DFT results

CdHg2Te3 [Imm2], (010) surface, 13.8 Å film by revPBE+D3(BJ) → calculated smallest direct gap 0.852 eV
Li2CAs2 [I4/mmm] by r2SCAN → calculated smallest direct gap 0.982 eV
tetragonal germanium disulfide [I-42d] by PBE → calculated smallest direct gap 2.513 eV
In3PAsSb [Imm2] by HSE06 → calculated smallest direct gap 0.436 eV
GaAl₂N₃ [I4/mmm] by PBEsol0 → calculated smallest direct gap 5.627 eV; vs measured: GaAl2N3 (alloy, P63mc): band gap 4.87 eV (film, optical transmittance and reflectance)
CuPt-ordered AlGaAs₂ [R3m] by HSE06@PBE → calculated smallest direct gap 1.627 eV
6H-SiC [P63mc], started as P63mc (form 1) by HSE06 → calculated smallest direct gap 4.177 eV; vs measured: SiC (cubic, F-43m): smallest direct gap 6.0 eV (300 K)
zinc-blende aluminum phosphide by SCAN → calculated smallest direct gap 3.936 eV; vs measured: smallest direct gap 3.6 eV (cubic, 4.2 K, at Γ point)
Ta₂LiKO₆ [R3], (0001) biaxial strain, ε∥ = +1.5%, ε⊥ = 0 by HSE06 → calculated smallest direct gap 4.057 eV
InSe (indium monoselenide), 2D sheet by LDA → calculated smallest direct gap 1.810 eV
cubic NaO₄Cl [F-43m] by HSE06@PBE → calculated smallest direct gap 6.352 eV
Ga2PAs [Cm], -2% biaxial strain in the (100) plane by HSE06@PBE → calculated smallest direct gap 2.025 eV; vs measured: GaP0.5As0.5 (alloy, F-43m): smallest direct gap 2.04 eV (polycrystal, 1e+17 carriers per cm³, 300 K, electroreflectance)
B1 sodium bromide by HSE06@PBE → calculated smallest direct gap 5.313 eV; vs measured: band gap 7.5 eV (rock-salt, approximate)
ZrSi₅N₈ [Pm], in the GeSi₅N₈ lattice by PBE → calculated smallest direct gap 3.025 eV
SnKAs [P6₃mc] by PBEsol+SOC → calculated smallest direct gap 0.414 eV
AlInSc₃N₅ [Imm2] by vdW-DF → calculated smallest direct gap 1.129 eV
Al₂GaP₃ [P3m1], -2.4% equibiaxial strain in (0001) by r2SCAN → calculated smallest direct gap 2.833 eV
Hf2N2IBr, sheet, two layers, turned 180°, I over Hf by HSE06@PBE → calculated smallest direct gap 2.803 eV
Cs₂Te₃ [Cmc2₁] by PBE0@PBE → calculated smallest direct gap 1.568 eV
TiZr₃O₈ [P-43m] by LDA → calculated smallest direct gap 3.413 eV
rock-salt sodium chloride [Fm-3m], pressure: 2 GPa by PBEsol → calculated smallest direct gap 5.302 eV; vs measured: NaCl (NaCl structure, Fm-3m) at ambient pressure: band gap 8.6 eV
NaInO2 [R-3m], -0.75% uniaxial strain along [0001] by GLLB-SC → calculated smallest direct gap 4.556 eV; vs measured: unstrained NaInO2 (rhombohedral delafossite, R-3m): band gap 3.9 eV (powder, diffuse reflectance spectroscopy)
Li₃Na₃P₂ [P3m1] by HSE06@PBE → calculated smallest direct gap 1.815 eV
zinc-blende aluminum arsenide [F-43m], uniaxially strained by +4.5% along [001], zero transverse strain by PBE0 → calculated smallest direct gap 3.054 eV; vs measured: unstrained AlAs (zincblende, F-43m): smallest direct gap 3.03 eV (300 K, excitonic gap, photoluminescence)
antifluorite potassium selenide [Fm-3m], pressure: 4 GPa by LDA+SOC → calculated smallest direct gap 2.556 eV
rock-salt strontium sulfide [Fm-3m] by GW (G0W0 from PBE) → calculated smallest direct gap 4.410 eV; vs measured: smallest direct gap 4.83 eV (NaCl structure, 2 K, at X)
B1 strontium selenide, -1.2% equibiaxial strain in (001) by HSE06 → calculated smallest direct gap 3.618 eV; vs measured: unstrained SrSe (NaCl structure, Fm-3m): smallest direct gap 4.47 eV (2 K, at X)
Cd₅MgTe₆ [P3m1] by r2SCAN → calculated smallest direct gap 1.386 eV
AlGaBAs₃ [P3m1], +1% equibiaxial strain in (11-20) by LDA → calculated smallest direct gap 0.320 eV
ZnPbTe₂ [P-4m2], in the HgZnTe₂ lattice by rSCAN → calculated smallest direct gap 1.461 eV
AlInN₂ [P3m1] by PBE → calculated smallest direct gap 0.890 eV; vs measured: Al0.5In0.5N (alloy, wurtzite, P63mc): optical gap 2.56 eV (film, sputtered on sapphire, degenerate n-type 10^20-10^21 cm-3, Burstein-Moss shifted)
ZrSiC₂ [P3m1], -3% equibiaxial strain in (0001) by TASK → calculated smallest direct gap 0.774 eV